DFT results

r²SCAN gives Hf2ZrGeO8 [Cmmm] a bulk elastic modulus of 230 GPa. r²SCAN+rVV10 predicts that BaGaN [Pmma] has an occupation n_5p per Ba atom of 5.9, an occupied Ba 5p band centre relative to E_F of -12.66 eV, an occupation n_4s per Ga atom of 1.3, an occupied Ga 4s band centre relative to E_F of -5.27 eV, an occupation n_4p per Ga atom of 1.6 and an occupied Ga 4p band centre relative to E_F of -1.94 eV. r²SCAN predicts that CsRbCN2 [Cm] has a cesium electric field gradient (V_zz) of 3.58 ×10²¹ V/m², a (V_xx − V_yy)/V_zz at the Cs site of 0.53, a magnitude of e²qQ/h at the Cs site of 0.297 MHz, a maximum cesium nuclear quadrupole resonance (NQR) frequency of 0.062 MHz, a rubidium electric field gradient (V_zz) of 1.92 ×10²¹ V/m² and a (V_xx − V_yy)/V_zz at the Rb site of 0.60. r²SCAN predicts that BeZn8As6 [P21] has a density of 5.80 g cm⁻³, a formation energy with respect to competing phases of 24 meV atom⁻¹ and a cohesive energy (E_coh) of 2.38 eV atom⁻¹. HSE06 gives CaAg2GeTe4 [I-42m] a calculated smallest direct gap of 1.41 eV. r²SCAN gives Y2Sn3Sb [I4_1/amd] a Fermi-level DOS including spin-orbit effects of 0.34 per eV per atom. r²SCAN gives CaGdCuS3 [Cmcm] a distance between the nearest copper and sulfur atoms of 2.31 angstrom, a distance between the nearest gadolinium and sulfur atoms of 2.75 angstrom and a distance between the nearest calcium and sulfur atoms of 2.87 angstrom. HSE06 predicts that Mg2Mn2S3Se [Cm] has a max. atomic spin moment m_s of 4.471 Bohr magnetons. r²SCAN predicts that Fe3Si (triiron silicide) [Fm-3m] (remark: metallic, and in good metals electrons carry most of the heat) has a PBEsol Wiedemann-Franz electronic thermal conductivity κ_el at 300 K of 28 W m⁻¹ K⁻¹, a Pugh's ratio B/G of 3.53, a longitudinal sound velocity v_L of 5.73 km s⁻¹, a speed of sound (transverse waves) of 2.60 km s⁻¹, a mean acoustic wave velocity of 2.93 km s⁻¹, a Debye temp. of 391 K and a κ_min of 1.2 W m⁻¹ K⁻¹. In the lab, Fe3Si (Fm-3m) shows a Debye temperature of 437 K (calorimetric). r²SCAN+U shifted to the HSE06 gap gives SrU(BO3)2 [R-3] an E_onset (direct absorption, α = 1/μm) of 4.01 eV, a calculated E_onset − E_g of 0.58 eV, an E_onset (direct absorption, α = 10/μm) of 5.86 eV, a direct absorption coefficient at 589 nm of 0.00 per μm and a maximum theoretical PV efficiency for a 0.5-micrometer-thick absorber (direct absorption only) of 0.4 %. TM gives RbMgAgTe2 [I-4m2] an atomic volume of 30.7 Å^3/atom. r²SCAN+rVV10 gives MgO [Fm-3m] (temperature: 300) a κ_L along c at 300 K (r2SCAN-BTE) of 62.68 W m⁻¹ K⁻¹ and an increase in lattice thermal conductivity on isotopic purification at 300 K (dispersion-corrected r2SCAN) of 15.4 %. Measurements on MgO (Fm-3m) find a thermal conductivity of 53 W/(m K) (300 K, time-domain thermoreflectance).